DFT results

We ran r2SCAN on Bi2MoO6 (space group Pca21) and found that its V/N is 13.9 Å^3/atom. Measurements on it find a volume of 13.64 Å³/atom (diffraction). When SiO2 (space group P1) (uniaxially strained by +1% along [100]) is calculated with HSE06 (remark: doubtful), the direction-averaged hole mass m_h (harmonic mean) is 4.400 mₑ. When Ta on the Si site in a-Si40N40O20 is calculated with HSE06 (remark: this method missed its lab check in oxides; a learned potential made the glass), the SD of vertical charge transition level from E_VBM across defect sites (q: +1 → 0) is 0.57 eV, the SD of vertical charge transition level from E_VBM across defect sites (q: 0 → +1) is 0.40 eV, the SD of vertical charge transition level from E_VBM across defect sites (q: 0 → -1) is 0.44 eV and the SD of vertical charge transition level from E_VBM across defect sites (q: -1 → 0) is 0.80 eV. When interstitial H in Li7GaNb8O16 (space group P-3m1) is calculated with r2SCAN, against HSE06's band edges, the donor level below the CBM is 1.19 eV, the acceptor CTL w.r.t. VBM is 0.75 eV and the deepest defect transition level, from the nearer of the VBM and CBM is 0.75 eV. When VWO4 (space group C2/m) is calculated with r2SCAN+U, the MFP above which phonons contribute half of κ_L at 300 K from the Boltzmann transport equation with r²SCAN+U is 40.8 nm and the r2SCAN+U BTE 4ph share of heat-carrying phonon scattering at T = 300 K is 11.7 %. When K2MgB4N4H20 (space group I4_1/a) is calculated with r2SCAN, the V/N is 9.8 Å^3/atom. When it is measured, the volume is 10.09 Å³/atom (298 K, diffraction). We ran r2SCAN shifted to the HSE06 gap on LiLaAmSbO6 (space group P-1) and found that its 589 nm refractive index along an indicatrix axis inclined at 14° to b is 1.97, its principal refractive index at 589 nm (18° from a) is 1.98 and its 589 nm refractive index for polarization 15° off the c-axis is 2.00. We ran r2SCAN+rVV10 on Rb6InAs3 (space group P2_1/m) and found that its electric field gradient V_zz at In is 23.8 ×10²¹ V/m², its η of the EFG at In is 0.16, its absolute value of eQV_zz/h at the indium nucleus is 444 MHz and its In NQR frequency ν_NQR (highest line) is 73.8 MHz.